Computed values

Within r2SCANh, KAu3S2 (space group P-3m1) is found to have a computed band gap of 2.58 eV.

YI3 (space group P6_3/mmc) was studied in an optimally tuned hybrid with spin-orbit coupling, where its computed band gap equals 3.55 eV.

Mg2IrPt2Al (space group P4mm) was studied in r2SCAN, where its computed band gap equals 0.00 eV.

Mg4Se3 (space group P-43m) was studied in r2SCAN, where its computed band gap equals 0.90 eV.

CdAlGeN3 (space group Cc) was studied in HSEsol, where its computed band gap equals 2.95 eV.

K3AgBr4 (space group Pm-3m) was studied in HSE06, where its computed band gap equals 2.86 eV.

Within r2SCANh, Ba2Sr2Nb2O9 (space group P63/m) is found to have a computed band gap of 4.98 eV.

Al2PSb (space group P3m1) was studied in PBE, where its computed band gap equals 0.24 eV.

Within r2SCAN, Sr2MoWO8 (space group I-4) is found to have a computed band gap of 4.24 eV.

Within PBE, TiSiO4 (space group I-4m2) (remark: doubtful: the cell's symmetry or starting geometry may have kept it from a lower structure) is found to have a computed band gap of 3.91 eV.

SrCuScTe3 (space group Cmcm) was studied in r2SCAN, where its computed band gap equals 0.51 eV.

Within WC, Nb (space group Im-3m) (at 6 GPa) is found to have a computed band gap of 0.00 eV. In experiments on Nb (Im-3m) at ambient pressure, the band gap is 0 eV (a metal, no gap).

Within HSE06, Rb2W4O13 (space group P2) is found to have a computed band gap of 3.30 eV.

Na7LiSe4 (space group P-43m) was studied in HSE06, where its computed band gap equals 3.12 eV.

NbMo2CN2(11-20) (space group P3m1) (8.8 Å film) was studied in r2SCAN, where its computed band gap equals 0.00 eV.

Within HSE03, Sr2PdO3 (space group Immm) is found to have a computed band gap of 1.74 eV.

alpha-Ge3N4 was studied in r2SCAN, where its computed band gap equals 2.77 eV.

A two-dimensional structure of Sn3TeSSe4 was studied in PBE0@PBE, where its computed band gap equals 1.37 eV.

stishovite (SiO2) (+1% uniaxial strain along [110]) was studied in HSE06@PBE, where its computed band gap equals 7.44 eV. In experiments on unstrained SiO2 (P42/mnm), the optical gap is 8.75 eV (single crystal, 290 K, optical absorption threshold).

Within HSE06@PBE, CaI2(001) (space group Pnnm) (9.1 Å film) is found to have a computed band gap of 4.79 eV. When bulk CaI2 (P-3m1) is measured, the band gap is 6.0 eV.

AcInSe2 (space group R-3m) was studied in HSE06, where its computed band gap equals 1.89 eV.

Within HSE06, LiInH4 (space group I-4) is found to have a computed band gap of 5.74 eV.

Within HSE06, In2(CN2)3 (space group C2/m) is found to have a computed band gap of 3.51 eV.

rock salt RbBr was studied in GW (G₀W₀@PBE), where its computed band gap equals 7.00 eV. In the lab, it shows a band gap of 7.2 eV (NaCl structure).

Within r2SCAN, osbornite (TiN) (at 2.5 GPa) is found to have a computed band gap of 0.00 eV. Experimentally, TiN (rock-salt (B1), Fm-3m) at ambient pressure has a band gap of 0 eV (a metal, no gap).

Within PBEsol+SOC, a two-dimensional structure of AlGaPBr is found to have a computed band gap of 0.42 eV.

Within HSE06, Fr2CeI4Br2 (space group I4/mmm) is found to have a computed band gap of 1.78 eV.

A two-dimensional structure of As2Se3 (+1.2% uniaxial strain in its plane, at right angles to a shortest lattice vector) was studied in PBE0@PBE, where its computed band gap equals 1.82 eV.

Within HSE06@PBE, NaI (space group Fm-3m) is found to have a computed band gap of 4.63 eV. When it is measured, the band gap is 5.9 eV (rock salt, mostly low-temperature values).

HfPdSi (space group F-43m) was studied in rev-vdW-DF2, where its computed band gap equals 0.73 eV.

zincite (ZnO) (at 8 GPa) was studied in LDA, where its computed band gap equals 0.82 eV. Measurements on ZnO (P63mc) at ambient pressure find a band gap of 3.2 eV (300 K).

Within DD-RSH-CAM with spin-orbit coupling, Cs2LaYS4 (space group R-3m) is found to have a computed band gap of 3.89 eV.